According to PBE, tetragonal SrSi2 has a mean atomic volume of 23.0 Å^3/atom. Experimentally, SrSi2 (I41/amd) has a volume of 22.63 Å³/atom (diffraction).

According to r²SCAN, Li4La3Ge4 (space group Immm) has a mean atomic volume of 21.5 Å^3/atom. Measurements on Li4La3Ge4 (Immm) find a volume of 21.33 Å³/atom (200 K, diffraction).